BaZnI4 (I41/a) was studied in r2SCAN+rVV10, where its mass per unit volume equals 4.90 g/cm^3, its E_compound − E_competing phases equals 33 meV atom⁻¹ and its cohesive energy E_c equals 2.97 eV/atom.
Within r2SCAN, Co₂Pd₂Be (I4/mmm, No. 139) is found to have a mass per unit volume of 9.52 g/cm^3, an E_compound − E_competing phases of 284 meV atom⁻¹, a cohesive energy E_c of 4.30 eV/atom and an electronic density of states at the Fermi level N(E_F) of 0.61 per eV per atom.
1T-NiTe₂ was studied in r2SCAN+rVV10, where its mass per unit volume equals 7.70 g/cm^3, its cohesive energy E_c equals 3.55 eV/atom and its electronic density of states at the Fermi level N(E_F) equals 0.52 per eV per atom. When it is measured, the density is 7.575 g/cm³ (melonite, X-ray density).
ordered CuI₀.₅Br₀.₅ (P4/nmm, No. 129) was studied in r2SCAN+rVV10, where its mass per unit volume equals 5.85 g/cm^3 and its cohesive energy E_c equals 3.03 eV/atom.
Within r2SCAN, La₃InB (Pm3̄m, No. 221) is found to have a mass per unit volume of 5.89 g/cm^3, an E_compound − E_competing phases of 196 meV atom⁻¹, a cohesive energy E_c of 4.35 eV/atom and an electronic density of states at the Fermi level N(E_F) of 1.05 per eV per atom.
Within r2SCAN, CsK2Cu3P2 (R-3m) is found to have a mass per unit volume of 3.92 g/cm^3 and a cohesive energy E_c of 3.03 eV/atom.
Within PBEsol, L12 LaTl₃ is found to have a mass per unit volume of 11.34 g/cm^3, a mean nearest-neighbour distance of 3.389 Å, an a-axis lattice constant of 4.793 Å and an average distance from the Tl site to its 12 nearest neighbors of 3.389 Å. Experiment gives it a = 4.803 Å (L1_2).
Within r2SCAN, AlSi (F4̄3m, No. 216) is found to have a mass per unit volume of 1.96 g/cm^3, a cohesive energy E_c of 3.68 eV/atom and an electronic density of states at the Fermi level N(E_F) of 0.66 per eV per atom.
Within r2SCAN, Ni3GeP2 (Cc) (no spin) is found to have a mass per unit volume of 6.80 g/cm^3, a cohesive energy E_c of 4.51 eV/atom and an electronic density of states at the Fermi level N(E_F) of 0.33 per eV per atom.
Within r2SCAN, HfCuSi (Pnma, No. 62) is found to have a mass per unit volume of 9.98 g/cm^3, an E_compound − E_competing phases of -44 meV atom⁻¹, a cohesive energy E_c of 5.61 eV/atom and an electronic density of states at the Fermi level N(E_F) of 0.39 per eV per atom.
Within PBEsol, Sr₂InTaO₆ (I4/m, No. 87) is found to have a mass per unit volume of 7.092 g/cm^3, a mean nearest-neighbour distance of 2.116 Å, an a-axis lattice constant of 5.681 Å, a unit cell dimension c of 8.229 Å and an average distance from the In site to its 6 nearest neighbors of 2.138 Å. Experimentally, Sr2InTaO6 (I4/m) has a = 5.778, c = 8.193 Å (diffraction).
B₂O₃ (Fdd2, No. 43) was studied in r2SCAN, where its mass per unit volume equals 2.15 g/cm^3, its E_compound − E_competing phases equals 36 meV atom⁻¹ and its cohesive energy E_c equals 6.69 eV/atom. As measured, B2O3 (amorphous) has a density of 1.81 g/cm³ (quenched glass). As measured, B2O3 (phase not stated) has a cohesive energy of 6.18 eV per atom.
BaNi₄S₄ (Cmmm, No. 65) was studied in r2SCAN, where its mass per unit volume equals 4.71 g/cm^3, its cohesive energy E_c equals 4.44 eV/atom and its electronic density of states at the Fermi level N(E_F) equals 0.626 per eV per atom.
Within r2SCAN, LiHfOs₂H₆ (Fm3̄m, No. 225) is found to have a mass per unit volume of 11.15 g/cm^3, an E_compound − E_competing phases of 231 meV atom⁻¹, a cohesive energy E_c of 3.88 eV/atom and an electronic density of states at the Fermi level N(E_F) of 0.24 per eV per atom.
Ba₃P₄ (Fdd2, No. 43) was studied in r2SCAN+rVV10, where its mass per unit volume equals 4.26 g/cm^3, its E_compound − E_competing phases equals -36 meV atom⁻¹ and its cohesive energy E_c equals 4.17 eV/atom.
Within PBE, NdMo₂SiN (Cmcm, No. 63) is found to have a mass per unit volume of 7.65 g/cm^3, an E_compound − E_competing phases of 42 meV atom⁻¹ and an electronic density of states at the Fermi level N(E_F) of 0.40 per eV per atom.
Within PBE, CsPbInSe₃ (Cmcm, No. 63) is found to have a mass per unit volume of 5.22 g/cm^3, an E_compound − E_competing phases of 41 meV atom⁻¹ and a cohesive energy E_c of 3.09 eV/atom.
Within r2SCAN, Be₂CdAs₂ (P3̄m1, No. 164) is found to have a mass per unit volume of 5.53 g/cm^3, a cohesive energy E_c of 3.02 eV/atom and an electronic density of states at the Fermi level N(E_F) of 0.08 per eV per atom.
Within r2SCAN, NaAuSn (Pnma, No. 62) is found to have a mass per unit volume of 8.06 g/cm^3, an E_compound − E_competing phases of -35 meV atom⁻¹, a cohesive energy E_c of 2.96 eV/atom and an electronic density of states at the Fermi level N(E_F) of 0.23 per eV per atom.
Within PBE, ScTaO₄ (I4₁/a, No. 88) is found to have a mass per unit volume of 7.17 g/cm^3, an E_compound − E_competing phases of 72 meV atom⁻¹ and a cohesive energy E_c of 7.24 eV/atom.
Within r2SCAN+U, Fe₂VF₆ (C2/m, No. 12) is found to have a mass per unit volume of 4.22 g/cm^3.
Within r2SCAN, LaGaAl₃ (I4mm, No. 107) is found to have a mass per unit volume of 4.65 g/cm^3, an E_compound − E_competing phases of -1 meV atom⁻¹, a cohesive energy E_c of 3.98 eV/atom and an electronic density of states at the Fermi level N(E_F) of 0.49 per eV per atom.
Within r2SCAN, MnCl (C2/m, No. 12) is found to have a mass per unit volume of 3.43 g/cm^3 and a cohesive energy E_c of 3.23 eV/atom.
Mn₂AsF (P4/mmm, No. 123) was studied in r2SCAN, where its mass per unit volume equals 5.29 g/cm^3, its cohesive energy E_c equals 3.71 eV/atom and its electronic density of states at the Fermi level N(E_F) equals 0.08 per eV per atom.